{"formula": "DyFe10Re2", "sg": "Immm", "xc": "r2SCAN", "remark": "4f moments left out", "largest atomic moment [μB]": 2.93, "magnetisation [T]": 1.60, "size of the spin polarisation at Fermi level [%]": 1, "lead of parallel spins over the best other order [meV per magnetic atom]": 91}
{"formula": "B20 AlPt", "sg": "P2_13", "xc": "r2SCAN-L", "formation energy [eV/atom]": -1.0, "experiment": "formation enthalpy -199.9 kJ/mol (quoted from the de Boer and Pretorius compilations)"}
{"formula": "Ag2GeS3", "sg": "Cmc2_1", "case": "chromium at the germanium position", "xc": "the study of a defect (r2SCAN, along one configuration coordinate)", "width of the defect's emission band at half its height, at 300 K [eV]": 0.30, "defect's Huang-Rhys factor": 8.5}
{"formula": "NiPt3Sb4Sc4", "sg": "P-43m", "xc": "r2SCAN50", "remark": "doubtful: it includes the strain energy of another functional's geometry", "energy of mixing from ScPtSb and ScNiSb in the F-43m structure [meV/atom]": 14.02}
{"formula": "Ba2O21Se2Ta6", "sg": "C2/m", "xc": "r2SCAN shifted to the HSE06 gap", "refractive index at long wavelengths": 2.00, "electronic permittivity": 4.01, "refractive index at 589 nm": 2.05, "birefringence at long wavelengths": 0.092, "birefringence at 589 nm": 0.103, "Abbe number": 30}
{"formula": "Bi6I12PbPt", "sg": "R-3", "xc": "r2SCAN shifted to the HSE06 gap + SOC", "refractive index at 589 nm (across c)": 3.36, "refractive index at 589 nm (along c)": 3.94}
{"formula": "AsGaHRb", "sg": "P3m1", "case": "on the lattice of RbAlAsH", "xc": "evGW@r2SCAN", "computed smallest direct gap [eV]": 2.241}
{"formula": "BeNa2O4Si", "sg": "P2_1/c", "case": "aluminum at the silicon position", "xc": "r2SCAN with HSE06 band edges", "remark": "further charges may be stable", "unpaired electrons (charge 0)": 1, "unpaired electrons (charge -1)": 0.00}
{"formula": "Zn3P2S8", "sg": "P-4n2", "case": "In on Zn's site, site 4h at 0 0.5 0.02, in the growth that favours it most", "xc": "r2SCAN with HSE06 band edges", "remark": "further charges may be stable", "formation energy with Fermi level at valence band top (charge +1) [eV]": -0.61, "formation energy with Fermi level at valence band top (charge 0) [eV]": 1.95, "formation energy with Fermi level at valence band top (charge -1) [eV]": 4.33}
{"formula": "rhombohedral BiFeO3", "case": "-1% uniaxial strain along [0001]", "xc": "r2SCAN", "lowest optical phonon at the zone centre (negative if imaginary) [cm⁻¹]": 83.02}
{"formula": "F6LiSrV", "sg": "P312", "xc": "r2SCAN+U", "hole mass (along c) [m_e]": 49}
{"formula": "Ac2O3", "sg": "P-3m1", "xc": "r2SCAN", "volume [Å³/atom]": 18, "experiment": "volume 18.16 Å³/atom (diffraction)"}
{"formula": "Mn3Zn2Al", "sg": "Cmmm", "xc": "r2SCAN", "volume [Å³/atom]": 14}
{"formula": "CoGaMnV", "sg": "P-43m", "xc": "r2SCAN", "formation energy [eV/atom]": -0.3}
{"formula": "MgZnS2", "sg": "Pmc21", "case": "interstitial S, in the growth that favours it most", "xc": "r2SCAN with HSE06 band edges", "formation energy with Fermi level at valence band top (charge +2) [eV]": 0.53, "formation energy with Fermi level at valence band top (charge +1) [eV]": 0.67, "formation energy with Fermi level at valence band top (charge 0) [eV]": 1.24, "formation energy with Fermi level at valence band top (charge -1) [eV]": 4.46, "formation energy with Fermi level at valence band top (charge -2) [eV]": 7.30}
{"formula": "Zn15NiW8O32", "sg": "P1", "xc": "r2SCAN+U", "shear modulus [GPa]": 45, "Young's modulus [GPa]": 115}